Within PBEsol+DMFT, TaNbGe2Si2 (C2/m) is found to have an electronic specific heat coefficient of 4.350 mJ/(mol K²).
Ta4PdPt5 (Amm2) was studied in PBEsol+DMFT, where its electronic specific heat coefficient equals 13.53 mJ/(mol K²).
VTe2 (P-6m2) (fixed MoTe2 cell) was studied in PBEsol+DMFT, where its electronic specific heat coefficient equals 20.925 mJ/(mol K²).
VCrFeSi (F-43m) was studied in PBEsol+DMFT, where its electronic specific heat coefficient equals 13.320 mJ/(mol K²).
VRuPt2 (P4/mmm) was studied in PBEsol+DMFT, where its electronic specific heat coefficient equals 14.608 mJ/(mol K²).
Within PBEsol+DMFT, Cr4Al3 (I4/mmm) (+0.8% biaxial strain in the (001) plane) is found to have an electronic specific heat coefficient of 32.823 mJ/(mol K²).
Within PBEsol+DMFT, the (101) surface of NbRh (P4/mmm) (11.4 Å film) (remark: doubtful: the cells may differ in a second way, such as a distortion that only some of them made, so their differences needn't come from the stated change) is found to have an electronic specific heat coefficient of 3.820 mJ/(mol K²).
In experiments on MoC (phase not stated) at ambient pressure, the Sommerfeld coefficient is 4.4 mJ/(mol K²) (nearly stoichiometric, composition closest to 1:1). Within PBEsol+DMFT, MoC (Cmcm) (pressurized to 12 GPa) is found to have an electronic specific heat coefficient of 2.464 mJ/(mol K²).
Within PBEsol+DMFT, YV2Ru3 (P4/mmm) (fixed YNb2Ru3 cell) is found to have an electronic specific heat coefficient of 22.740 mJ/(mol K²).
Within PBEsol+DMFT, CoIr2Si6 (P-3m1) is found to have an electronic specific heat coefficient of 7.128 mJ/(mol K²).
Within PBEsol+DMFT, PdNb2Se6 (C2/m) is found to have an electronic specific heat coefficient of 4.428 mJ/(mol K²).
Within PBEsol+DMFT, NiAgIr6 (P4/mmm) is found to have an electronic specific heat coefficient of 40.592 mJ/(mol K²).
Within PBEsol+DMFT, CoPdNi2 (R3m) is found to have an electronic specific heat coefficient of 80.36 mJ/(mol K²).
Within PBEsol+DMFT, Ta6FeAlGa (P-6) (uniaxial strain ε = +0.5% along [0001]) is found to have an electronic specific heat coefficient of 12.321 mJ/(mol K²).
Within PBEsol+DMFT, MnCo3 (P6_3/mmc) ((0001) plane strained biaxially by +2%, remaining dimensions unchanged) is found to have an electronic specific heat coefficient of 39.164 mJ/(mol K²).
Within PBEsol+DMFT, Co7Ni2Cu (P3m1) is found to have an electronic specific heat coefficient of 141.8 mJ/(mol K²).
Within PBEsol+DMFT, Ni2AuIn (P4/mmm) is found to have an electronic specific heat coefficient of 3.492 mJ/(mol K²).
Within PBEsol+DMFT, MoAs2 (C2/m) (+3.6% (001) biaxial strain) is found to have an electronic specific heat coefficient of 3.579 mJ/(mol K²).
CaCo2SiSb (I4mm) (-2.4% (001) biaxial strain) was studied in PBEsol+DMFT, where its electronic specific heat coefficient equals 7.880 mJ/(mol K²).
Experimentally, Ti2Co (Fd-3m) has a Sommerfeld coefficient of 5.85 mJ/(mol K²) (by heat capacity, on a single crystal). Ti2Co (I4/mmm) (pressurized to 4 GPa) was studied in PBEsol+DMFT, where its electronic specific heat coefficient equals 9.381 mJ/(mol K²).
HfZr2Ni4Ge4 (Immm) (-1% uniaxial strain along [100]) was studied in PBEsol+DMFT, where its electronic specific heat coefficient equals 11.88 mJ/(mol K²).
Within PBEsol+DMFT, the (11-20) facet of Ni7Cu2 (P-31m) (thickness t = 4.3 Å) is found to have an electronic specific heat coefficient of 363.96 mJ/(mol K²).
Within PBEsol+DMFT, ordered Ta0.5Nb0.5W2 (Cmm2) is found to have an electronic specific heat coefficient of 3.516 mJ/(mol K²).
Within PBEsol+DMFT, Ti3PbO (Pm-3m) is found to have an electronic specific heat coefficient of 41.875 mJ/(mol K²).